Calculated properties

| Formula | Space group | System | experimental value | Theory | Remark | Result |
|---|---|---|---|---|---|---|
| ordered Ga0.5Al0.5Se0.5S0.5 | - | 2D sheet, bilayer, one layer rotated by 180°, Se directly above S | - | HSE06+D3 | - | cell length a 3.663 Å; average nearest-neighbor distance 2.385 Å; out-of-plane distance between the outermost atoms 13.30 Å; distance between the centres of the two layers 8.613 Å |
| TiTaNb3 | C2/m | - | - | r2SCAN meta-GGA | - | cell length a 13.93 Å; unit cell dimension b 4.616 Å; lattice parameter c 5.768 Å; theoretical density 9.453 g/cm³; average nearest-neighbor distance 2.811 Å; β (conventional cell) 106.0 ° |
| K2FeCuC6N6 | P-1 | - | - | DFT (PBEsol) | - | cell length a 6.758 Å; unit cell dimension b 6.954 Å; lattice parameter c 7.011 Å |
| PdPb2 | I4/mcm | - | a = 6.849, c = 5.833 Å (CuAl2 type, X-ray diffraction) | rev-vdW-DF2 | - | cell length a 6.959 Å; lattice parameter c 5.886 Å |
| ScInN2 | R-3m | +2.4% biaxial strain in the (0001) plane | - | r2SCAN meta-GGA | - | cell length a 3.344 Å; lattice parameter c 15.49 Å; theoretical density 6.236 g/cm³; average nearest-neighbor distance 2.306 Å; shortest Sc–X distance (X in the first shell) 2.290 Å; longest Sc bond length in the first coordination shell 2.290 Å |
| Ag2MnCr2S6 | C2/m | - | - | HSE06 hybrid DFT | - | cell length a 6.065 Å; unit cell dimension b 10.48 Å; lattice parameter c 7.377 Å; theoretical density 4.097 g/cm³; average nearest-neighbor distance 2.366 Å; β (conventional cell) 101.3 ° |
| SrAlGaB2O7 | R3 | (0001) plane strained biaxially by +3% | - | HSE06 hybrid DFT | - | cell length a 5.066 Å; lattice parameter c 23.99 Å; theoretical density 2.969 g/cm³; average nearest-neighbor distance 1.559 Å; shortest B–X distance (X in the first shell) 1.378 Å; longest B bond length in the first coordination shell 1.380 Å |
| C4H6N6O3 | C2/c | - | a = 12.844, b = 8.919, c = 6.988 Å (100 K, X-ray diffraction, on the paper's own axes) | r2SCAN+D3(BJ) | - | cell length a 12.75 Å; unit cell dimension b 8.870 Å; theoretical density 1.736 g/cm³; average nearest-neighbor distance 1.148 Å; β (conventional cell) 114.0 ° |
| InZn | Pmmn | - | - | DFT (PBEsol) | doubtful | cell length a 3.356 Å; unit cell dimension b 5.263 Å |
| NaIn(TeO3)2 | Pbca | - | a = 8.265, b = 13.568, c = 10.673 Å (298 K, diffraction, on the paper's own axes) | r2SCAN+rVV10 | - | cell length a 8.202 Å; unit cell dimension b 13.553 Å; lattice parameter c 10.645 Å |
| ordered InAs0.4Sb0.6 | Imm2 | (001) plane strained biaxially by -3% | - | r2SCAN meta-GGA | - | cell length a 4.378 Å; unit cell dimension b 21.91 Å; lattice parameter c 6.557 Å; theoretical density 5.750 g/cm³; average nearest-neighbor distance 2.698 Å; shortest In–X distance (X in the first shell) 2.634 Å |
| RuAl2 | Fddd | +1.5% uniaxial deformation along [010] | RuAl2 (Fddd): a = 4.716, b = 8.011, c = 8.788 Å (powder, X-ray Rietveld refinement, on the paper's own axes); unstrained RuAl2 (Fddd): density 6.206 g/cm³ (X-ray) | HSE06 hybrid DFT | - | cell length a 4.682 Å; unit cell dimension b 8.085 Å; lattice parameter c 8.725 Å; theoretical density 6.235 g/cm³; average nearest-neighbor distance 2.556 Å; shortest Al–X distance (X in the first shell) 2.556 Å |
| ZrVI6 | P-31m | - | - | r2SCAN+D3(BJ) | not the ground state | cell length a 7.213 Å; lattice parameter c 6.745 Å; theoretical density 4.937 g/cm³; average nearest-neighbor distance 2.835 Å; shortest Zr–X distance (X in the first shell) 2.863 Å; longest Zr bond length in the first coordination shell 2.863 Å |
| CaMgCu | Pbcm | - | - | r2SCAN meta-GGA | - | cell length a 5.795 Å; unit cell dimension b 7.844 Å; lattice parameter c 6.065 Å |
| SrIrNiZn | R3m | - | - | r2SCAN meta-GGA | - | cell length a 4.232 Å; lattice parameter c 15.65 Å |
| SnH3Cl | Cmc2_1 | at a pressure of 1 GPa | - | HSE06+D3 | - | cell length a 7.499 Å; unit cell dimension b 5.492 Å; lattice parameter c 8.223 Å; theoretical density 3.083 g/cm³; average nearest-neighbor distance 1.854 Å; Sn-site bond length averaged over the 3 nearest neighbours 1.684 Å |